Calculated properties

When hexagonal indium zinc sulfide (P-3m1, No. 164) is calculated with r2SCAN+rVV10 shifted to the HSE06 gap, the refractive index at long wavelengths is 2.50, the electronic permittivity is 6.25, the refractive index at 589 nm is 2.61, the birefringence at long wavelengths is 0.152, the birefringence at 589 nm is 0.074 and the onset of direct absorption at 1 per μm is 1.23 eV. Experimentally, ZnIn2S4 (R3m) has a refractive index of 2.5 (single crystal, at 480 nm, interference fringes at 10 micrometre wavelength). Experimentally, ZnIn2S4 (layered) has an electronic permittivity of 6 (in the basal plane, 300 K, infrared). When Tl2GeSe2S (C2/m) is calculated with r2SCAN+rVV10 shifted to the HSE06 gap, the refractive index at long wavelengths is 2.85, the electronic permittivity is 8.14, the refractive index at 589 nm is 3.43, the birefringence at long wavelengths is 0.285, the birefringence at 589 nm is 0.657 and the onset of direct absorption at 1 per μm is 2.14 eV. We ran r2SCAN+rVV10 shifted to the HSE06 gap on La2Cl5 (P21/m, No. 11) and found that its refractive index at long wavelengths is 2.15, its electronic permittivity is 4.63, its refractive index at 589 nm is 1.81, its birefringence at long wavelengths is 0.295, its birefringence at 589 nm is 0.385 and its onset of direct absorption at 1 per μm is 1.38 eV. We ran r2SCAN+rVV10 shifted to the HSE06 gap on TbHoO2Br2 (P4mm) and found that its refractive index at long wavelengths is 1.99, its electronic permittivity is 3.97, its refractive index at 589 nm is 2.03, its birefringence at long wavelengths is 0.094, its birefringence at 589 nm is 0.101 and its Abbe number is 38. We ran r2SCAN+U shifted to the HSE06 gap on ZnCrTi(PO4)3 (R3c, No. 161) and found that its refractive index at long wavelengths is 1.79, its electronic permittivity is 3.21, its refractive index at 589 nm is 1.83, its birefringence at long wavelengths is 0.036, its birefringence at 589 nm is 0.038 and its Abbe number is 30. We ran r2SCAN shifted to the HSE06 gap on Zn2InRuO6 (C2/c, No. 15) and found that its refractive index at long wavelengths is 2.33, its electronic permittivity is 5.43, its refractive index at 589 nm is 2.55, its birefringence at long wavelengths is 0.221, its birefringence at 589 nm is 0.356 and its onset of direct absorption at 1 per μm is 2.44 eV. When BaCaMgSbP (Cmc21, No. 36) is calculated with r2SCAN+rVV10 shifted to the HSE06 gap, the refractive index at long wavelengths is 2.89, the electronic permittivity is 8.37, the refractive index at 589 nm is 3.45, the birefringence at long wavelengths is 0.049, the birefringence at 589 nm is 0.483 and the onset of direct absorption at 1 per μm is 1.50 eV. We ran r2SCAN+U shifted to the HSE06 gap on CaMgCoF6 (P-31c, No. 163) and found that its refractive index at long wavelengths is 1.44, its electronic permittivity is 2.07, its refractive index at 589 nm is 1.45, its birefringence at long wavelengths is 0.015, its birefringence at 589 nm is 0.016 and its Abbe number is 92. We ran r2SCAN shifted to the HSE06 gap on LaInTeO6 (P-31c, No. 163) and found that its refractive index at long wavelengths is 1.87, its electronic permittivity is 3.50, its refractive index at 589 nm is 1.90, its birefringence at long wavelengths is 0.029, its birefringence at 589 nm is 0.030 and its Abbe number is 43. We ran r2SCAN shifted to the HSE06 gap on CsNa2NbO4 (I-42m, No. 121) and found that its refractive index at long wavelengths is 1.74, its electronic permittivity is 3.01, its refractive index at 589 nm is 1.76, its birefringence at long wavelengths is 0.013, its birefringence at 589 nm is 0.013 and its Abbe number is 40. We ran r2SCAN shifted to the HSE06 gap on Ba2Re6S11 (R-3c, No. 167) and found that its refractive index at long wavelengths is 3.10, its electronic permittivity is 9.59, its refractive index at 589 nm is 3.59, its birefringence at long wavelengths is 0.174, its birefringence at 589 nm is 0.453 and its onset of direct absorption at 1 per μm is 2.15 eV. When Na3Mg2F7 (I4/mmm, No. 139) is calculated with r2SCAN shifted to the HSE06 gap, the refractive index at long wavelengths is 1.34, the electronic permittivity is 1.79, the refractive index at 589 nm is 1.34, the birefringence at long wavelengths is 0.006, the birefringence at 589 nm is 0.007 and the Abbe number is 110. When InSbSe (Cm, No. 8) is calculated with r2SCAN+rVV10 shifted to the HSE06 gap, the refractive index at long wavelengths is 3.44, the electronic permittivity is 11.8, the refractive index at 589 nm is 4.26, the birefringence at long wavelengths is 0.293, the birefringence at 589 nm is 0.592 and the onset of direct absorption at 1 per μm is 1.40 eV. We ran r2SCAN shifted to the HSE06 gap on KBaEuWO6 (F-43m, No. 216) and found that its refractive index at long wavelengths is 1.98, its electronic permittivity is 3.91, its refractive index at 589 nm is 2.03, its Abbe number is 26, its onset of direct absorption at 1 per μm is 3.55 eV and its calculated onset above band gap is 0.20 eV. We ran r2SCAN+rVV10 shifted to the HSE06 gap on C19H13NO (P-1, No. 2) and found that its refractive index at long wavelengths is 1.93, its electronic permittivity is 3.72, its refractive index at 589 nm is 2.03, its birefringence at long wavelengths is 0.412, its birefringence at 589 nm is 0.518 and its Abbe number is 10. We ran r2SCAN shifted to the HSE06 gap on RaIr4S8 (C2/m) and found that its refractive index at long wavelengths is 3.34, its electronic permittivity is 11.2, its refractive index at 589 nm is 3.90, its birefringence at long wavelengths is 0.161, its birefringence at 589 nm is 0.308 and its onset of direct absorption at 1 per μm is 1.69 eV.